Computed values

According to DFT (r2SCAN), Mg$_{2}$AgAl$_{3}$ (R-3m) has a CIELAB lightness of 90, an a* of -1, a b* value of -1 and a CIELAB chroma C* of 2.

At the BLYP level, body-centered cubic V shows a cell volume per atom of 13.9 Å^3/atom. When it is measured, the volume is 13.73 Å³/atom (diffraction).

According to sX-LDA, BaIr$_{2}$BAs (I4mm) (+1.8% shear strain between [110] and [001]) has a calculated energy gap of 0.00 eV.

At the PET-MAD-S 1.6 (machine-learned potential) level, InGaWO6 (P-31c) (-0.5% uniaxial strain along [0001]) shows an elastic strain energy of 0.126 meV per atom and a σ (uniaxial, tension positive) of -0.734 GPa.